crystal, space group, case, observed, theory, remark, result
ordered Hg₀.₅Mg₀.₅Se₀.₅Te₀.₅, "P3m1, trigonal", -, -, SevenNet-0 (machine-learned potential), -, mean atomic volume 32.3 Å^3/atom
Ag₅MgS₄, "Immm, orthorhombic", -, -, r²SCAN, -, L* value 52; a* coordinate in CIELAB color space -2; CIE 1976 b* coordinate -8; C* (CIELAB color) 8
C₁₈CuMg₁₇N₃₆, "C2/m, monoclinic", -, -, r²SCAN, -, theoretical density 2.55 g/cm³; energy above the convex hull of competing phases 21 meV per atom; cohesive energy 5.45 eV atom⁻¹
ordered Zr₁.₅Ti₀.₅N₂O, "Cm, monoclinic", -, -, MACE-MPA-0 (machine-learned potential), -, bulk elastic modulus 158 GPa
titanium(III) phosphide (101̄1), "P6₃/mmc, hexagonal", -, -, r²SCAN, -, γ_surf 1.61 J m-2
In₂Li₂S₆Si, "Cc, monoclinic", -, "optical gap 3.61 eV (at an unstated temperature), band gap 3.61 eV (powder)", HSE, -, theoretical smallest valence-to-conduction band separation at the same k-point 3.26 eV; theoretical band gap including spin-orbit coupling 3.26 eV
HfRh₂Sc, "Fm3̄m, cubic", -, -, r²SCAN, -, wavelength at the reflectance minimum 430 nm; minimum reflectance of the dip 31 %
CrB-type SiYb, -, -, -, r²SCAN, -, elastic stiffness constant C11 116 GPa; elastic stiffness constant C12 36.1 GPa; elastic stiffness constant C13 37.1 GPa; elastic stiffness constant C22 142 GPa; elastic stiffness constant C23 31.0 GPa; elastic stiffness constant C33 148 GPa
AuIn₃Nd, "I4mm, tetragonal", -, -, GGA-PBEsol, -, theoretical density 9.242 g/cm³; mean nearest-neighbor separation 2.841 Å; unit-cell edge length a 4.468 Å; c-axis length 12.34 Å; mean Au-site bond distance (CN = 5) 2.747 Å
germanous oxide, "Pmn2₁, orthorhombic", -, -, r2SCAN and r2SCAN+rVV10, signs depend on the cell's orientation, optical-phonon contribution to the Pockels tensor element r33 -1.98 pm/V; optical-phonon contribution to the Pockels tensor element r23 -0.22 pm/V; optical-phonon contribution to the Pockels tensor element r42 -0.16 pm/V; optical-phonon contribution to the Pockels tensor element r13 -1.44 pm/V; optical-phonon contribution to the Pockels tensor element r51 0.14 pm/V
MgV4O10, P-1, "neutral V vacancy (6-fold site), 30-atom cell", -, GGA-PBEsol, -, average DOS within approximately ±0.4 eV of the Fermi level 0.016 states/eV per atom; cell spin magnetic moment 1 μ_B; max. atomic spin moment ms 0.428 μ_B
ytterbium dichloride, "Pbca, orthorhombic", -, -, B3LYP, -, theoretical energy band gap 3.45 eV
LaPY₂, "R3̄m, rhombohedral", -, -, r2SCAN+rVV10, -, EFG Vzz (P) 1.28 ×10²¹ V/m²; EFG asymmetry parameter η at the P site 0.00
CeO₂Sb₂UZn₂, "P4mm, tetragonal", -, -, r²SCAN, -, magnetisation μ0M 0.28 T; degree of spin polarisation at the Fermi energy 78 %
CsCuF₃ (100), "I4/mcm, tetragonal", t_film = 12.9 Å, -, rev-vdW-DF2, -, theoretical energy band gap 0.00 eV
Ce₃N₅Si, "I4/mcm, tetragonal", -, -, r²SCAN, -, Ce 5d electron count per atom (filled states) 1.5; centroid of the occupied Ce 5d PDOS (EF = 0) -3.72 eV; Ce 4f electron count per atom (filled states) 1.0; centroid of the occupied Ce 4f PDOS (EF = 0) -1.61 eV; Si 3p electron count per atom (filled states) 1.0; centroid of the occupied Si 3p PDOS (EF = 0) -5.00 eV